r²SCAN predicts that CsP3O8 (P1) has an ion-clamped dielectric constant (r²SCAN) of 2.14.

r²SCAN predicts that YMg2F7 (P-31m) has a formation energy of -3.91 eV/atom.

WC gives rutile RuO2 (+1% strain applied along the [001] axis) a V/N of 10.4 A^3/atom. Measurements on unstrained RuO2 (P42/mnm) find a volume of 10.45 Å³/atom (diffraction).

r²SCAN+rVV10 predicts that CaAu5 (F-43m) has a ρ_calc of 14.64 g/cm3, an E_compound − E_competing phases of 3 meV atom⁻¹, a cohesive energy per atom of 3.97 eV/atom and a N(EF) of 0.24 per eV per atom.

GGA-PBEsol predicts that alpha-MgH2 (P42/mnm) (+0.5% uniaxial strain along [110]) has a polycrystalline transverse sound velocity of 4.748 km s⁻¹ and a Debye characteristic temperature from elastic data of 725.8 K.

r²SCAN+U, scaled to measurement predicts that BaZn2Si2O7 (Cmcm) has a photoluminescence (PL) emission energy of divalent manganese from r2SCAN with a Hubbard U correction of 1.90 eV.

r²SCAN gives AlB2-type NbB2 (P6/mmm) a product of resistivity and electron mean free path, averaged over directions of 6.035 10⁻¹⁶ Ω m², a (ρλ)_ab of 6.124 10⁻¹⁶ Ω m², an out-of-plane (c-axis) ρλ product of 5.864 10⁻¹⁶ Ω m², a νH of 0.211, a longitudinal sound speed in the polycrystalline material of 9.182 km s⁻¹ and a polycrystalline transverse sound velocity of 5.558 km s⁻¹.

GGA-PBEsol predicts that ScN (Fm-3m) (+1% strain applied along the [111] axis) has a V/N of 11.3 A^3/atom. Measurements on unstrained ScN (Fm-3m) find a volume of 10.94 Å³/atom (diffraction).